- Rb2ZnAsH (P21/m), (010) surface, 8.4 Å film: HSE calculated direct band gap 1.588 eV
- zinc silicate phase II, under uniaxial strain of -3% in the [001] direction, other dimensions fixed: HSE06@PBE calculated direct band gap 4.905 eV; vs observed: unstrained Zn2SiO4 (willemite, R-3): band gap = 5.4 eV
- Sn₃P₄ (P-43m, No. 215), under 2 GPa: GGA-PBEsol calculated direct band gap 0.695 eV
- SnGe3O4 (P1), +1.5% biaxial strain in the (001) plane: DD-r2SCANH calculated direct band gap 3.022 eV
- Sr4Au4As3P (Imm2), -1.5% biaxial strain in the (001) plane, other dimensions held: HSE calculated direct band gap 0.756 eV, ΔE vs. the undeformed cell 3.211 meV/atom, average in-plane normal stress (+ tensile, − compressive) -1.358 GPa
- Li6AsSb (P-6m2): HSE calculated direct band gap 2.198 eV
- orthorhombic tridymite (silica) (C222₁, No. 20), (010) in-plane biaxial strain of +1.6%: HSE calculated direct band gap 7.351 eV, ΔE vs. the undeformed cell 0.571 meV/atom, average in-plane normal stress (+ tensile, − compressive) 0.804 GPa; vs observed: unstrained SiO2 (P42/mnm): optical gap = 8.75 eV (single crystal, 290 K, optical absorption threshold)
- MgZrO₃ (magnesium zirconate) (R-3, No. 148): AM05 calculated direct band gap 4.609 eV
- ordered Si₀.₅Sn₀.₅ (P6₃mc, No. 186): LDA calculated direct band gap 0.310 eV
- TaMg₂N₃ (Cmc2₁, No. 36), (100) face, 10.1 Å thick film: optB86b-vdW calculated direct band gap 2.828 eV
- ScSb2S4Br (C2/m): DD-PBE0+SOC calculated direct band gap 2.000 eV
- BaCaTe2 (P4/mmm), on the lattice of SrCaTe2: r2SCAN-L calculated direct band gap 1.626 eV